DFT-HSE06 predicts that Li$_{2}$Ba$_{2}$TeO$_{6}$ in R$\bar{3}$m has a calculated band gap of 4.8 eV. DFT-r2SCAN predicts that BaCu$_{2}$O$_{2}$ in Fmmm has a net magnetic moment of 0.0 μB/atom. r²SCAN+rVV10 predicts that TlPo in Fm$\bar{3}$m has a density of 10.09 g/cm³, an energy above competing phases of 95 meV/atom, a cohesive energy of 2.52 eV/atom and a states at Fermi level of 0.49 per eV per atom. r²SCAN+rVV10 gives palmierite-type Ba$_{3}$Nb$_{2}$O$_{8}$ a formation energy of -3.2 eV/atom. r²SCAN+U predicts that CrVO$_{3}$ in R3c has a density of 5.05 g/cm³. r²SCAN+rVV10 gives (H$_{3}$O)$_{2}$Sr(SO$_{4}$)$_{2}$ in R$\bar{3}$c a calculated least direct gap of 6.73 eV. rev-vdW-DF2 predicts that SnAs$_{4}$ in R$\bar{3}$m has a net magnetic moment of 0.0 μB/atom. DFT-r2SCAN gives Mn$_{6}$FeIrGe in Pmn2$_{1}$ an energy above competing phases of 42 meV/atom. DFT-r2SCAN predicts that K7Mn2O6I3 in Cm has a largest atomic moment of 2.41 μB, a magnetisation of 0.00 T and a lead of parallel spins over the best other order of -155 meV per magnetic atom. DFT-PBEsol predicts that alpha-MoB$_{2}$ in P6/mmm (in the NbB$_{2}$ lattice) has an elastic constant C13 of 199.6 GPa, an elastic constant C33 of 323.4 GPa, an elastic constant C44 of 127.3 GPa, a Drude plasma energy (mean over directions) of 7.965 eV, a Drude plasma energy (in the basal plane) of 7.535 eV and a Drude plasma energy (along c) of 8.762 eV. PBE+D3(BJ) gives 2H-VS$_{2}$ in P6$_{3}$/mmc a lattice constant a of 3.143 Å, a lattice constant c of 11.58 Å, a density of 3.858 g/cm³, a mean distance to the nearest neighbour of 2.345 Å and a mean spacing of the layers of 5.788 Å. DFT-PBEsol predicts that NaHF$_{2}$ in R$\bar{3}$m (2 GPa) has a change in volume of -5.405 %. DFT-r2SCAN predicts that Ca$_{3}$Y$_{2}$O$_{6}$ in C2 has a volume of 15 Å³/atom. DFT-PBEsol gives Sc$_{2}$Co in I4/mcm a volume of 18 Å³/atom. As measured, Sc2Co (I4/mcm) has a volume of 19.04 Å³/atom (diffraction). DFT-r2SCAN predicts that CsNbPt in P4/nmm has a density of 6.94 g/cm³, an energy above competing phases of 433 meV/atom, a cohesive energy of 4.31 eV/atom and a states at Fermi level of 0.71 per eV per atom. DFT-r2SCAN predicts that CaYPd$_{4}$Au$_{2}$ in Pmm2 has a density of 10.80 g/cm³, an energy above competing phases of 64 meV/atom, a cohesive energy of 4.40 eV/atom and a states at Fermi level of 0.31 per eV per atom. DFT-r2SCAN predicts that SrBeSi in Imma has a volume of 22 Å³/atom. WC gives NaLi$_{2}$Bi in Fm$\bar{3}$m (in the NaLi$_{2}$Sb lattice) a mean electron effective mass of 0.26 m_e. PBE+D3 predicts that a substitutional Zn impurity at the Al site in Ga$_{5}$AlP$_{6}$ in P3m1 (1/4 substitution) (remark: doubtful: a missing or small moment may come from starting with too little spin, or none) has a net spin moment of the cell of 0.000 μB and a largest spin moment on one atom of 0.000 μB. DFT-r2SCAN predicts that La$_{3}$AlO$_{6}$ in Cmc2$_{1}$ has a hydrostatic piezoelectric coefficient of 2.9 pC/N, a least principal strain coefficient in a field along the polar axis of -1.0 pC/N, a largest piezoelectric shear coefficient of 4.2 pC/N and a largest coupling of a shear thickness vibration of 0.5 %. DFT-r2SCAN predicts that CsGaO$_{2}$ in I$\bar{4}$2d has a static dielectric constant of 11. DFT-HSE06 predicts that NaSbS$_{2}$ in Cc has a calculated least direct gap of 1.73 eV. In experiments on NaSbS2 (alloy, Fm-3m), the smallest direct gap is 2.0 eV (film, optical absorption). SevenNet-l3i5 (machine-learned potential) gives a neutral O vacancy defect in α-quartz SiO$_{2}$ in P3$_{1}$21 (27-atom supercell, O-rich conditions) a formation energy of 5.6 eV. VASP (PBEsol with hybrid band edges) gives diamond (C), doped with 10^18.25 cm⁻³ Be, grown at 1410 °C a log10 of the solubility per cm³ of 10.27 and a supersaturation of 3.21 eV. DFT-r2SCAN gives K2H2TeO5 in P-1 a volume of 14 Å³/atom. r²SCAN with independent particles and HSE06's gap, where absorption reaches 1 per μm gives CrAsO$_{4}$ in I4$_{1}$md (gap: HSE06, wavelength: 589, thickness: 500) (remark: by direct transitions alone, 1.08 eV above the indirect gap) a photon energy at which absorption reaches 1 per μm of 3.14 eV. DFT-HSE06 gives K2CuCl3 in Pnma a calculated least direct gap of 4.07 eV. DFT-r2SCAN predicts that HfVO4 in P4/mmm has a volume of 10 Å³/atom. DFT-r2SCAN gives NaZn$_{2}$GaO$_{4}$ in I$\bar{4}$2m a hole mass in the heaviest direction of 2.00 mₑ, a holes' distance to the next band at their edge of 0.18 eV, an electrons' least distance to the next band, among the states near their edge of 4.25 eV and a holes' least distance to the next band, among the states near their edge of 0.10 eV. r²SCAN+rVV10 predicts that LiLa$_{3}$I$_{4}$ in P3m1 has a formation energy of -1.3 eV/atom. DFT-PBEsol gives L12 ScAl3 in Pm-3m (at 20 GPa) a lattice constant a of 3.863 Å, a density of 3.626 g/cm³, a mean distance to the nearest neighbour of 2.732 Å, a shortest distance from Al to its first shell of neighbours of 2.732 Å, a longest distance from Al to its first shell of neighbours of 2.732 Å and a change in volume of -14.65 %. In experiments on ScAl3 (L12 ordered cubic, Pm-3m) at ambient pressure, a = 4.103 Å (300 K). In experiments on ScAl3 (Pm-3m) at ambient pressure, the density is 3.032 g/cm³ (X-ray density). PBE with independent particles and HSE06's gap predicts that Ba$_{3}$Er$_{4}$O$_{9}$ in R3 (gap: HSE06, wavelength: 589, thickness: 500) has an electronic permittivity by independent particles of 3.89.